{"compound": "Au3Ca4As", "space_group": "I4/mmm, #139", "method": "r²SCAN", "nearest neighbours (Ca–Au) [Å]": 3.08, "nearest neighbours (Ca–As) [Å]": 3.12}
{"compound": "lanthanum fluoride selenide", "space_group": "P-6m2, #187", "method": "r²SCAN", "mean on site force constant (La) [N/m]": 141, "mean on site force constant (Se) [N/m]": 84, "mean on site force constant (F) [N/m]": 85}
{"compound": "HfFr2Se3", "space_group": "Cmcm, #63", "method": "r2SCAN+rVV10", "electrons per atom (filled shells, Hf 5d)": 2.7, "electrons per atom (filled shells, Se 4p)": 4.9, "band centre from the valence band top (filled shells, Se 4p) [eV]": -1.63}
{"compound": "V2NbO7", "space_group": "Pa-3, #205", "method": "r2SCAN+U", "net moment [μB/atom]": 0.10}
{"compound": "Sn4AgPd3Y2", "space_group": "P-4m2, #115", "method": "r²SCAN", "energy of formation [eV/atom]": -0.64}
{"compound": "Sr2P3", "space_group": "P21/c", "method": "r2SCAN+rVV10", "gap slope with pressure [meV/GPa]": 2.9, "theoretical gap slope with log volume [eV]": -0.14, "theoretical least direct gap slope with log volume [eV]": -0.06, "hydrostatic bulk modulus [GPa]": 46.8}
{"compound": "TaCeBa2O6", "space_group": "C2/m, #12", "method": "r2SCAN+U", "mean Bader charge (Ba) [e]": 1.58, "mean Bader charge (Ce) [e]": 2.08, "mean Bader charge (Ta) [e]": 3.00, "mean Bader charge (O) [e]": -1.37}
{"compound": "NiZrGe2", "space_group": "P4/nmm, #129", "method": "GGA-PBEsol", "bulk modulus [GPa]": 134}
{"compound": "TaNbSn4", "space_group": "I422", "system": "+4.5% biaxial strain in the (110) plane, other dimensions held", "method": "r2SCAN+SOC", "density of states within about 0.2 eV of the Fermi level [states/eV per atom]": 0.594}
{"compound": "chalcopyrite CuGaSe2", "space_group": "I-42d", "method": "rev-vdW-DF2", "bulk modulus [GPa]": 63, "measured": "bulk modulus 71 GPa (chalcopyrite)"}
{"compound": "Ba2Sn", "space_group": "Pnma", "system": "holes", "method": "HSE06 with spin–orbit coupling", "Seebeck coefficient at 300 K (doping 1e+18 per cm³) [μV/K]": 407, "Seebeck coefficient at 300 K (doping 1e+19 per cm³) [μV/K]": 215, "Seebeck coefficient at 300 K (doping 1e+20 per cm³) [μV/K]": 67, "Seebeck coefficient at 300 K (doping 1e+21 per cm³) [μV/K]": 41}
{"compound": "C5Cl3BrOS", "space_group": "P2_1/c, #14", "method": "mTASK", "theoretical smallest direct gap [eV]": 3.629}
{"compound": "P63/mmc Mg(0001) on P-3m1 CaMg2Bi2(0001)", "method": "r2SCAN+rVV10 with HSE06 band edges", "remark": "this method failed a lab check: a barrier's change between two metals on one substrate", "electron barrier [eV]": 0.801}
{"compound": "AgAlSnTe4", "space_group": "I-4", "method": "r2SCAN with spin–orbit coupling", "remark": "The undoped crystal's own electrons and holes change the coefficient by 10 μV/K or more up to 10¹⁹ per cm³ at 900 K, and the second set's often at heavier doping and lower temperature too. Those values hang on the gap, and on giving electrons and holes the same relaxation time. r2SCAN usually makes a gap too narrow. HSE06 gives these bands a gap of 0.96 eV", "undoped conductivity over relaxation time (a, 300 K) [×10¹⁸ per Ω m s]": 1e-05, "undoped conductivity over relaxation time (a, 600 K) [×10¹⁸ per Ω m s]": 0.0077, "undoped conductivity over relaxation time (a, 900 K) [×10¹⁸ per Ω m s]": 0.099, "undoped conductivity over relaxation time (c, 300 K) [×10¹⁸ per Ω m s]": 9.3e-06, "undoped conductivity over relaxation time (c, 600 K) [×10¹⁸ per Ω m s]": 0.0084, "undoped conductivity over relaxation time (c, 900 K) [×10¹⁸ per Ω m s]": 0.12}
{"compound": "ZnIn2Se2S2", "space_group": "C2", "method": "r2SCAN+rVV10", "shear modulus [GPa]": 20.5, "Young's modulus [GPa]": 52.6, "Poisson ratio": 0.28, "density [g/cm³]": 4.86, "hydrostatic bulk modulus [GPa]": 39.9, "universal anisotropy index": 1.3}
{"compound": "ordered Ge0.5Si0.5S2", "space_group": "I-4, #82", "method": "AMSET without the carriers' screening of phonons (r2SCAN's bands fitted to HSE06's, with spin-orbit coupling)", "mobility of electrons at 600 K by AMSET [cm²/(V s)]": 7, "peak power factor with electrons at 600 K by AMSET [μW/(cm K²)]": 3.4, "Seebeck coefficient with 10¹⁹ electrons per cm³ at 600 K by AMSET [μV/K]": -388, "peak figure of merit with electrons at 600 K for an assumed lattice": 0.18, "mobility of electrons at 600 K by AMSET along the second-best axis [cm²/(V s)]": 5, "rate at which polar phonons scatter electrons in the pure crystal at 600 K [per ps]": 206.1}
{"compound": "SnPbRb2Br6", "space_group": "P2_1/c, #14", "method": "r2SCAN+rVV10", "energy above hull [meV/atom]": 25, "cohesive energy [eV/atom]": 3.09, "density [g/cm³]": 4.47, "formation energy with spin-orbit coupling [eV/atom]": -1.344}
{"compound": "gallium(III) oxide", "space_group": "Pnma, #62", "system": "lattice fixed to that of Sc2O3", "method": "r²SCAN", "mean distance to the nearest neighbour [Å]": 1.871, "mean distance from the Ga site to its first shell of neighbours [Å]": 2.326}
{"compound": "beta-RuP4", "space_group": "P-1", "method": "GW (G0W0@r2SCAN)", "theoretical band gap [eV]": 1.63, "measured": "band gap 0.64 eV (h, triclinic, powder, 400 to 550 K, thermal gap, twice the resistivity activation energy, resistivity vs temperature)"}
{"compound": "B20 iron germanide", "space_group": "P2_13, #198", "method": "r2SCAN+D4", "remark": "in its own antiferromagnetic order", "net moment [μB/atom]": 0.00, "measured": "saturation moment per atom 0.5 μB (cubic B20)"}
{"compound": "SbAsP2", "space_group": "Cm, #8", "system": "temperature: 600 K", "method": "r2SCAN+rVV10", "median speed (heat carriers along the best direction) [km/s]": 2.1, "median lifetime (heat carriers along the best direction) [ps]": 9.6}
{"compound": "Ag2CeCs2Te4", "space_group": "C2/m, #12", "method": "r2SCAN+rVV10", "hole mass (along b) [m_e]": 0.40, "hole mass (along a) [m_e]": 3.8}
{"compound": "K2SrF4", "space_group": "Pbam", "method": "r²SCAN", "mean Bader basin volume (K) [Å³]": 19.3, "mean Bader basin volume (Sr) [Å³]": 17.4, "mean Bader basin volume (F) [Å³]": 18.0}
{"compound": "Sr3Au2In4", "space_group": "C2/m", "method": "r²SCAN", "absorption of a small sphere in water (400 to 700 nm) [μm²/μm³]": 22, "absorption of a small sphere in water (700 to 1350 nm) [μm²/μm³]": 5.0}